First-principles data

Within r²SCAN, Sc2Pt6Zn11 [R-3m] is found to have a cell volume per atom of 15.3 Å³/atom. Within HSE06, RbI2 [I4/mmm] is found to have a cell volume per atom of 54.7 Å³/atom. Within r2SCAN+rVV10, NaAu2Sb2 [C2/m] is found to have a cell volume per atom of 24.4 Å³/atom. Within r2SCAN+D4, Ti2Nb4N3Cl4F2 [C2/m] is found to have a cell volume per atom of 14.6 Å³/atom. Within r2SCAN+rVV10, MnIn15Se16S8 [P1] is found to have a cell volume per atom of 32.4 Å³/atom. YScSeS [R3m] was studied in r²SCAN, where its cell volume per atom equals 20.9 Å³/atom. Co2CrGa [P4/mmm] was studied in r²SCAN, where its cell volume per atom equals 11.5 Å³/atom. Experiment gives Co2CrGa (Fm-3m) a volume of 12.23 Å³/atom (diffraction). In4AlP4As [R3m] was studied in PBEsol, where its cell volume per atom equals 24.9 Å³/atom. Within r²SCAN, CaCd2TeO6 [P21/c] is found to have a cell volume per atom of 12.7 Å³/atom. Within r²SCAN, Sr2Zn3Al4Si [P-4m2] is found to have a cell volume per atom of 20.4 Å³/atom. Within r2SCAN+rVV10, C14H22N8O12 [P-1] is found to have a cell volume per atom of 8.5 Å³/atom. Within r2SCAN+D3(BJ), Hf5S2Se4Te4 [P3m1] is found to have a cell volume per atom of 26.6 Å³/atom. Ti2ZnN MAX phase (+2% biaxial strain parallel to (0001)) was studied in BEEF-vdW, where its cell volume per atom equals 13.7 Å³/atom. TlBa3IrO6 [R-3c] was studied in r²SCAN, where its cell volume per atom equals 16.4 Å³/atom. NdPtSn [Pnma] was studied in r²SCAN, where its cell volume per atom equals 23.2 Å³/atom. Ba2Zn2Al [C2/m] was studied in r²SCAN, where its cell volume per atom equals 31.1 Å³/atom. K5NaP2 [P63/mmc] was studied in r2SCAN+rVV10, where its cell volume per atom equals 34.7 Å³/atom. Fe3PdSb8 [P2/m] was studied in r²SCAN, where its cell volume per atom equals 21.4 Å³/atom. Within MACE-MPA-0 (machine-learned potential), TaAg2Al3 [P4mm] is found to have a cell volume per atom of 16.5 Å³/atom. Rb3SrCu2Cl9 [P-3m1] was studied in r2SCAN+rVV10, where its cell volume per atom equals 26.1 Å³/atom. Within EAM (force field), Ta3Mo5 [P4mm] is found to have a cell volume per atom of 16.4 Å³/atom. Within PET-OMat-S+D3(BJ) (machine-learned potential), Sc2O2S [P-3m1] is found to have a cell volume per atom of 13.4 Å³/atom. Experimentally, Sc2O2S (P63/mmc) has a volume of 13.43 Å³/atom (diffraction). TiP2O6F2 [P-3] (under 1 GPa) was studied in rev-vdW-DF2, where its cell volume per atom equals 12.7 Å³/atom. Within r2SCAN+rVV10, Tl3NpCl6 [P21/c] is found to have a cell volume per atom of 31.4 Å³/atom. AlB2N3 [Imm2] (under 10 GPa) was studied in r²SCAN, where its cell volume per atom equals 7.0 Å³/atom. Within r²SCAN, CaLaSi2 [Cmcm] is found to have a cell volume per atom of 24.9 Å³/atom. VCo2Si3 [R3m] (uniaxial [0001] strain of +1.5%) was studied in SevenNet-0 (machine-learned potential), where its cell volume per atom equals 13.3 Å³/atom. Rb4LiCe3Te8 [R-3m] was studied in r2SCAN+rVV10, where its cell volume per atom equals 37.9 Å³/atom. Within PET-OMAD-S (machine-learned potential), CdInPSe [R3m] (uniaxial [0001] strain of -4.5%) is found to have a cell volume per atom of 26.1 Å³/atom. Sc6Zn5Si [Cmmm] was studied in r2SCAN+D3(BJ), where its cell volume per atom equals 17.9 Å³/atom. Sr2Pd4InBi3 [P-4m2] was studied in r2SCAN+rVV10, where its cell volume per atom equals 24.4 Å³/atom. K5BrI4 [I4/mmm] was studied in PBEsol, where its cell volume per atom equals 41.5 Å³/atom.